PBE predicts that rock salt barium telluride has an isotropic Poisson ratio (VRH) of 0.258, a polycrystalline longitudinal sound velocity of 3.190 km s⁻¹, a polycrystalline shear wave velocity of 1.821 km s⁻¹ and a Debye temperature from elastic constants of 170.6 K.

PBEsol predicts that antifluorite lithium selenide has an isotropic Poisson ratio (VRH) of 0.197, a polycrystalline longitudinal sound velocity of 4.927 km s⁻¹, a polycrystalline shear wave velocity of 3.027 km s⁻¹ and a Debye temperature from elastic constants of 382.9 K.

PBEsol predicts that AlGeTi3 [No. 221] has an isotropic Poisson ratio (VRH) of 0.308.

PBEsol predicts that cubic gallium arsenide (pressurized to 2 GPa) has an isotropic Poisson ratio (VRH) of 0.263, a polycrystalline longitudinal sound velocity of 5.033 km s⁻¹, a polycrystalline shear wave velocity of 2.853 km s⁻¹ and a Debye temperature from elastic constants of 336.7 K. As measured, GaAs (F-43m) at ambient pressure has a transverse speed of sound of 3.35 km/s (300 K). As measured, GaAs (cubic, F-43m) at ambient pressure has a longitudinal speed of sound of 5.2 km/s. As measured, GaAs (sphalerite, F-43m) at ambient pressure has a Poisson's ratio of 0.29. As measured, GaAs (zinc blende, F-43m) at ambient pressure has a Debye temperature of 360 K (calorimetric).

PBEsol predicts that Ga2Hg [No. 225] has an isotropic Poisson ratio (VRH) of 0.470, a polycrystalline longitudinal sound velocity of 2.540 km s⁻¹, a polycrystalline shear wave velocity of 0.606 km s⁻¹ and a Debye temperature from elastic constants of 73.77 K.

PBEsol predicts that villiaumite (sodium fluoride) has an isotropic Poisson ratio (VRH) of 0.235, a polycrystalline longitudinal sound velocity of 5.747 km s⁻¹, a polycrystalline shear wave velocity of 3.383 km s⁻¹ and a Debye temperature from elastic constants of 482.3 K. Measurements on NaF (Fm-3m) find a Poisson's ratio of 0.24 (cubic, 293 K, polycrystal average from single-crystal data), a longitudinal speed of sound of 5.67 km/s (298 K), a transverse speed of sound of 3.33 km/s (cubic, single crystal, 298 K) and a Debye temperature of 492 K (NaCl structure, from elastic constants, near 0 K).

PET-OMAD-S (machine-learned potential) predicts that half-Heusler AsCdLi [No. 216] has an isotropic Poisson ratio (VRH) of 0.255, a polycrystalline longitudinal sound velocity of 4.012 km s⁻¹, a polycrystalline shear wave velocity of 2.300 km s⁻¹ and a Debye temperature from elastic constants of 279.3 K.

PBEsol gives cubic cadmium sulphide [No. 216] ((111) plane strained biaxially by -0.75%) an isotropic Poisson ratio (VRH) of 0.377, a polycrystalline longitudinal sound velocity of 4.214 km s⁻¹, a polycrystalline shear wave velocity of 1.875 km s⁻¹ and a Debye temperature from elastic constants of 216.6 K. As measured, unstrained CdS (P63mc) has a transverse speed of sound of 1.76 km/s. As measured, unstrained CdS (hexagonal, P63mc) has a Poisson's ratio of 0.38 (293 K, polycrystal average from single-crystal data). As measured, unstrained CdS (wurtzite, P63mc) has a longitudinal speed of sound of 4.24 km/s and a Debye temperature of 219 K (0 K).

PBEsol predicts that bcc lithium metal has an isotropic Poisson ratio (VRH) of 0.358. In experiments on it, the Poisson's ratio is 0.36 (bcc, polycrystal, derived from measured elastic moduli).

PBEsol gives elpasolite cesium sodium yttrium fluoride [No. 225] an isotropic Poisson ratio (VRH) of 0.270, a polycrystalline longitudinal sound velocity of 3.752 km s⁻¹, a polycrystalline shear wave velocity of 2.105 km s⁻¹ and a Debye temperature from elastic constants of 265.2 K.

PBEsol gives zinc blende beryllium selenide [No. 216] (pressurized to 8 GPa) an isotropic Poisson ratio (VRH) of 0.272, a polycrystalline longitudinal sound velocity of 6.328 km s⁻¹, a polycrystalline shear wave velocity of 3.542 km s⁻¹ and a Debye temperature from elastic constants of 470.9 K.

PBEsol gives γ-CuBr [F-43m] (at 1.5 GPa) an isotropic Poisson ratio (VRH) of 0.411, a polycrystalline longitudinal sound velocity of 3.743 km s⁻¹, a polycrystalline shear wave velocity of 1.452 km s⁻¹ and a Debye temperature from elastic constants of 176.8 K. In experiments on CuBr (F-43m) at ambient pressure, the longitudinal speed of sound is 3.33 km/s (single crystal, low temperature, resonant Brillouin scattering) and the Debye temperature is 163 K (from elastic constants, from the elastic constants measured by Hanson et al.).